First-principles data

With r²SCAN+SOC, we obtain for YAg3Cl6 [R-3] a SOC-corrected r2SCAN band gap of 3.44 eV.
With r²SCAN+D3(BJ)-ATM, we obtain for K3YNb2O8 [P-3m1] a m_e* of 1.03 m_0.
With r²SCAN with HSE06 band edges, we obtain for a bismuth-on-titanium substitution (Bi_Ti) in anatase (titanium(IV) oxide) a FWHM at 300 K of the luminescence from hole capture by a centre of charge -1 of 0.58 eV.
Calculations on Ti4Fe3Ni [Pmmm] with r²SCAN+SOC yield a spin contribution to the magnetization of 0.16 T.
Calculations on Mg3WRh4 [P4/mmm] with r²SCAN yield an EFG V_zz (W) of 8.32 ×10²¹ V/m² and an asymmetry parameter of the electric field gradient at W of 0.00.
With r²SCAN+rVV10, we obtain for SrAl2Te2Se2 [Cccm] an avg. on-site spring constant k of Sr of 47 N/m, an avg. on-site spring constant k of Al of 157 N/m, an avg. on-site spring constant k of Te of 111 N/m and an avg. on-site spring constant k of Se of 112 N/m.
Calculations on electrons as charge carriers in AgCu2PS4 [I-42m] with HSE06+SOC yield a maximum power factor per unit relaxation time (PF/τ) at 300 K of 9.1 ×10¹⁰ W/(m K² s), a maximum power factor per unit relaxation time (PF/τ) at 600 K of 30 ×10¹⁰ W/(m K² s) and a maximum power factor per unit relaxation time (PF/τ) at 900 K of 50 ×10¹⁰ W/(m K² s).
With an optimally tuned hybrid with spin-orbit coupling, we obtain for YInSe2 [R-3m] a calculated energy gap of 1.38 eV.
With PET-OMAD-S (machine-learned potential), we obtain for Nb5Ga [Cmmm] a lowest optical-branch frequency at the BZ center (negative for an imaginary mode) of 92.41 1/cm.
With r²SCAN+U+rVV10, we obtain for NaNiCl4 [P-1] an energy above hull (E_hull) of 132 meV atom⁻¹ and a ρ_calc of 2.85 g/cc.
With r²SCAN+U+rVV10, we obtain for MnGa2Cl8 [C2/m] an average spin moment per Mn atom including induced moments of 5 Bohr magnetons.
With r²SCAN, we obtain for Y2Mg2Ru [I4/mmm] an E_f of -0.25 eV per atom.
With r²SCAN+U, we obtain for NaCa2CeO4 [I4/mmm] an E_f of -3.12 eV per atom.
Calculations on the (100) surface of SnSe [Pnma] with band alignment (HSE06, as a correction to r²SCAN+rVV10) yield a HSE06 driving force for photocatalytic H₂ evolution at pH 7 of 0.42 eV, a VBM offset below the O₂/H₂O redox level at pH 7 (HSE06) of -0.89 eV and a lesser of the H₂ and O₂ evolution margins in neutral water at the lowest-energy facet with the HSE06 hybrid functional of -0.89 eV.
Calculations on BiCO3 [R-3m] with r²SCAN+SOC yield an energy separation of the spin-split valence bands of 0.00 meV, a spin-splitting coefficient α_VB of 0.00 eV Å, a spin splitting of the conduction band of 0.00 meV and a SOC-induced spin-splitting parameter α (conduction band) of 0.00 eV Å.
With BLYP, we obtain for calcium trisulfide [Aea2] (remark: doubtful: it includes the strain energy of another functional's geometry) an E_f of -0.96 eV per atom.
Calculations on Gd3VO7 [C2221] with r²SCAN yield a m*_h,a of 1.3 m_0, a m_h* along b of 3.0 m_0 and a m_h* (∥ c) of 3.7 m_0.
With r²SCAN+rVV10, we obtain for amorphous tantalum titanium oxide (Ta0.57Ti0.43O2.285) (remark: a learned potential made the glass) a harmonic specific heat at 500 K of 0.448 J/g·K and a harmonic specific heat at 600 K of 0.464 J/g·K.
With r²SCAN+rVV10, we obtain for CuPdCl6 [C2/m] an energy above hull (E_hull) of 17 meV atom⁻¹, a cohesive energy of the solid of 2.70 eV per atom and a ρ_calc of 3.70 g/cc.
Calculations on InGa2AlSb4 [I-4] with HSE06 yield a calculated energy gap of 0.97 eV.
With r²SCAN, we obtain for TiSi on Ge(111) an areal energy density of the interface of 0.71 J/m^2.
With r²SCAN, we obtain for YAgOS [Pcca] an elastic shear modulus of 32.1 GPa, a modulus of elasticity of 85.1 GPa, a Poisson's ratio ν of 0.33, a ρ_calc of 5.86 g/cc, an incompressibility K of 80.8 GPa and an elastic anisotropy index Aᵁ of 3.9.
As measured, HgGa2S4 (I-4) has a bulk modulus of 48.1 GPa (defect chalcopyrite, powder, high-pressure experiment). Calculations on defect chalcopyrite mercury gallium sulfide with r²SCAN yield a bulk modulus K of 44 GPa.
Calculations on MgSc2Pd3 [P4/mmm] (+3.6% [110] uniaxial strain) with r²SCAN (remark: doubtful) yield a density of electronic states g(E) within roughly 0.2 eV on either side of the Fermi level of 0.470 states/eV per atom.